compound	symmetry	case	method	remark	result	experiment
MoSeTe	-	sheet, two layers, turned 180°, Se over Te	PBE+D3(BJ)	-	interlayer binding energy of the bilayer 0.370 J/m²	-
SrMnN	P4/nmm	-	DFT-r2SCAN	-	formation enthalpy -0.49 eV/atom	-
RuIr3	I4/mmm	-	DFT-r2SCAN	-	formation enthalpy -0.04 eV/atom	-
F4 Na1 Sc1	R-3m	+1.6% uniaxial strain along [0001]	GLLB-SC	doubtful	electron effective mass 8.22 mₑ	-
C3 Mo1 Si2	P3m1	-	PET-OMat-S (machine-learned potential)	-	frequency of the lowest Γ-point optical mode (negative values denote imaginary frequencies) 123.2 cm-1	-
O7 Pb4 Rb2	P-1	-	DFT-r2SCAN	-	cell volume per atom 19.2 Å^3/atom	-
NaCl-type RbI	-	-	DFT-PBEsol	-	cell volume per atom 48.6 Å^3/atom	volume = 49.21 Å³/atom (diffraction)
CsCl-type RhAl	-	-	DFT-PBEsol	-	intraband plasma frequency ω_p (isotropic average) 4.925 eV; ρ_0λ averaged over transport directions 16.96 10⁻¹⁶ Ω m²	-
NdRu2Ir2B4	P42	-	r2SCAN+rVV10	-	mass density 11.35 g/cc; E_hull (compound itself excluded from the hull) 21 meV atom⁻¹; density of states at the Fermi energy 0.26 per eV per atom	-
Gd2S3-type Sc₂O₃	-	-	DFT-r2SCAN	-	formation enthalpy -3.71 eV/atom	Sc2O3 (Ia-3): formation enthalpy = -1908 kJ/mol
Cs2 Ga1 Li3 O4	Ibam	ion: Li, by: vacancy	the learned potential PET-MAD (on structures that it relaxed and DFT didn't)	-	lithium vacancy migration energy E_m (machine-learning interatomic potential) 0.35 eV; ML-potential V_Li diffusion barrier E_mig for transport in all three directions 2.89 eV	-
LiZnGa	Imm2	-	DFT-PBEsol	-	mass density 5.40 g/cc; density of states at the Fermi energy 0.26 per eV per atom	-